| Compound | Space group | Theory | Remark | Formation energy from the elements [eV per atom] | experiment |
|---|---|---|---|---|---|
| 3R-cuprous chromite | - | SCAN | - | -1.82 | formation enthalpy = -670.8 kJ/mol (delafossite 3R, powder, 298 K, third-law analysis of literature emf data with measured heat capacity) |
| rhombohedral AuGaSn2 | No. 160 | r2SCAN | - | 0.02 | - |
| cubic VMoCr2 | No. 216 | r2SCAN | - | 0.06 | - |
| monoclinic Ru8Si9Ge3 | No. 5 | PBEsol | doubtful: the cells may differ in a second way, such as a distortion that only some of them made, so their differences needn't come from the stated change | -0.57 | - |
| tetragonal TiIr4Al5 | No. 123 | LDA | doubtful: it includes the strain energy of another functional's geometry | -0.89 | - |
| ScMoB4 | Pbam | r2SCAN | - | -0.66 | - |
| trigonal NaTlSiF6 | No. 149 | r2SCAN | - | -3.08 | - |
| monoclinic PbGdAgTe3 | No. 11 | r²SCAN+rVV10 | - | -0.85 | - |
| tetragonal KAg2PS4 | No. 121 | r2SCAN | - | -0.60 | - |
| tetragonal Ti4CuZn | No. 123 | r2SCAN | - | -0.15 | - |
| ThSi2-type yttrium disilicide | - | r2SCAN | - | -0.57 | - |
| orthorhombic NbCrMo | No. 74 | LDA | - | 0.08 | - |